Simulation summary

Crystal, Symmetry, System, Theory, Result, measured
Li₆Ti₂B₆F₅, #166, -, DFT (PBE), incompressibility 106 GPa, -
RbBePO₄, #173, -, r²SCAN+rVV10, enthalpy of formation -2.71 eV atom⁻¹, -
AgIn₂Te₃I, #8, -, r²SCAN+rVV10, calculated density 5.66 g/cm³; energy relative to the most stable decomposition products 50 meV per atom; cohesive energy (E_coh) 2.85 eV atom⁻¹, -
Zr2CuSb3, P-4m2, -, "r²SCAN+rVV10, from the optical spectrum", plasma frequency ω_p of the free electrons 3.62 eV, -
Ba₂CoNbO₆, #225, -, DFT (PBEsol), V/N 12.3 Å^3/atom, -
Ba₂SrCl₆, #189, -, r²SCAN+rVV10, calculated density 3.88 g/cm³; cohesive energy (E_coh) 4.59 eV atom⁻¹, -
BaCd2, Fd-3m, -, r2SCAN meta-GGA, calculated density 6.58 g/cm³; energy relative to the most stable decomposition products 62 meV per atom; cohesive energy (E_coh) 1.71 eV atom⁻¹; total density of states (TDOS) at E_F 1.05 per eV per atom, -
PbPdF₄, #140, temperature: 300, "Boltzmann equation in PET-MAD, on a structure that the potential relaxed and DFT didn't", "off-diagonal fraction κ_OD/κ_L at room temperature (phonon Boltzmann transport, MLFF) 17 %; proportion of heat-carrying phonon scattering due to 4-phonon interactions at room temperature (Peierls-Boltzmann equation, machine-learning force field) 13 %; cutoff MFP giving half of the total lattice thermal conductivity at room temperature by the BTE with a machine-learned force field 12.2 nm", -
Mn₃Pd₂F₁₀, #113, -, r²SCAN+U, calculated density 4.66 g/cm³; energy relative to the most stable decomposition products 19 meV per atom, -
NaLiCl₂, #123, -, PBE+D4, V/N 20.0 Å^3/atom, -
SrCd2Br3Cl3, P31m, -, r²SCAN+D3, calculated E_gap 3.82 eV, -
wurtzite CoO, #186, -, PBEsol+DMFT at 600 K, magnetic-ion PDOS normalized to the total DOS at the poorer DMFT gap edge (0 when the gap is absent or determined by a wide band) 0.0 %; mean long-time local moment on cobalt in dynamical mean-field theory 2.9 Bohr magnetons, -
ScCu₂Tl, #225, -, anisotropic Eliashberg theory in r²SCAN, Tc within anisotropic Migdal-Eliashberg theory at the r2SCAN level 0.0 K, -
NaLuW₂O₈, #82, -, DFT (PBEsol), enthalpy of formation -2.54 eV atom⁻¹, -
CsCl-type PdCu, -, +2% uniaxial strain parallel to [110], MEAM (force field), V/N 12.8 Å^3/atom, unstrained PdCu (Pm-3m): volume = 13.34 Å³/atom (diffraction)
Rb3Mo7S14F3, P-6, -, r²SCAN+rVV10, calculated density 4.16 g/cm³; energy relative to the most stable decomposition products 86 meV per atom; cohesive energy (E_coh) 4.68 eV atom⁻¹, -